AgAlTe2 (space group Pmn21) was studied in r2SCAN+rVV10, where its volume equals 30.5 Å³/atom. In experiments on AgAlTe2 (I-42d), the volume is 29.31 Å³/atom (diffraction).
Within DFT-r2SCAN, orthorhombic Rh3Te2 (space group Cmcm, #63) (remark: metallic, and in good metals electrons carry most of the heat) is found to have a bulk over shear modulus of 2.89, a longitudinal sound speed of 4.77 km/s, a transverse sound speed of 2.32 km/s, a mean sound speed of 2.61 km/s, a Debye temperature of 296 K and a minimum lattice thermal conductivity of 0.76 W/(m K).
Within DFT-r2SCAN, Gd2Mg3Ni2 (space group Cmmm) is found to have a quadrupole coupling size (Ni) of 21.9 MHz and a highest NQR line (Ni) of 12.0 MHz.
Within r2SCAN+rVV10 with HSE06 band edges, Cu3AsS4 (010) covered by GeSe (100) is found to have a valence offset (film less substrate) of 0.35 eV and a conduction offset (film less substrate) of 0.71 eV.
Within r2SCAN with HSE06 band edges, a La-on-Ca substitution (La_Ca) in trigonal Ca3Cu2Zn2As4 (space group P-3m1, #164) (1a site at x = 0, y = 0, z = 0, growth conditions giving the lowest defect formation energy) is found to have a formation energy with Fermi level at valence band top (charge +1) of 0.57 eV, a formation energy with Fermi level at valence band top (charge 0) of 0.92 eV and a formation energy with Fermi level at valence band top (charge -2) of 3.02 eV.
tetragonal BiGaO2S (space group P4mm, #99) was studied in DFT-r2SCAN, where its strongest infrared line equals 305 cm-1, its strongest infrared line's intensity equals 1989 km/mol, its total infrared intensity equals 4592 km/mol and its highest polar longitudinal frequency equals 524 cm-1.
monoclinic NH4LuP2O7 (space group P21/c, #14) was studied in r2SCAN shifted to the HSE06 gap, where its onset of direct absorption at 1 per μm equals 7.75 eV, its theoretical onset above band gap equals 0.79 eV, its onset of direct absorption at 10 per μm equals 8.86 eV, its direct absorption at 589 nm equals 0.00 per μm and its efficiency of an ideal solar cell 0.5 μm thick by direct absorption equals 0.0 %.
Within DFT-r2SCAN, tetragonal Pt12AgIn3 (space group P4/mmm, #123) is found to have a theoretical band gap with spin-orbit coupling of 0.00 eV.